Calculated properties

With r2SCAN, we obtain for TlCdPr (P63/mmc) a CIELAB lightness L* of 76, a CIE a* of 0.00, a color parameter b* of 0.00 and a CIELAB chroma of 0.00.

With r2SCAN, we obtain for the (111) surface of Hf5Hg3 (I4/mcm) a surface formation energy of 1.67 J/m².

With r2SCAN, we obtain for Sr2Pd3P3 (Immm) a cell volume per atom of 19.1 Å³/atom. As measured, Sr2Pd3P3 (Pmmm) has a volume of 18.92 Å³/atom (diffraction).

With rVV10, we obtain for CrF6 (R-3) (external pressure of 2 GPa) a cell volume per atom of 11.6 Å³/atom.

Calculations on AuPt8Y3 (R3m) with r2SCAN yield a bare intraband plasma frequency ħω_p of 3.96 eV, a solar absorptance α_s (opaque) of 41 %, a luminous transmittance of a 10 nm thick film of 17 %, a spectral width of the hyperbolic regime of 0.00 eV and a mean imaginary part of the interband dielectric function from 800 to 2500 nm of 38.

Calculations on InCsCl2 (C2/c) with LDA yield a formation energy per atom of -1.51 eV atom⁻¹.

With r2SCAN, we obtain for Cu4Y4K2Se9 (C2/m) an rms displacement of K along the a axis at 298 K of 0.143 Å, a root-mean-square displacement of potassium atoms along b at 298 K of 0.129 Å, a K c-axis RMS displacement at 298 K of 0.171 Å, an rms displacement of Y along the a axis at 298 K of 0.097 Å, a root-mean-square displacement of yttrium atoms along b at 298 K of 0.086 Å and an Y c-axis RMS displacement at 298 K of 0.092 Å.

Calculations on Ti4Nb3 (R-3m) with HSE06 yield a formation energy per atom of 0.11 eV atom⁻¹.